| crystal | symmetry | theory | ordinary index of refraction no (E ⊥ c) | nc | measured |
|---|---|---|---|---|---|
| MoTe₂ | P6̄m2, #187 | r2SCAN and r2SCAN+rVV10 | 4.256 | 2.653 | MoTe2 (2H, P63/mmc): refractive index = 4.84 (at 1550 nm, in the basal plane, spectroscopic ellipsometry), refractive index = 3.3 (at 1550 nm, along c, spectroscopic ellipsometry) |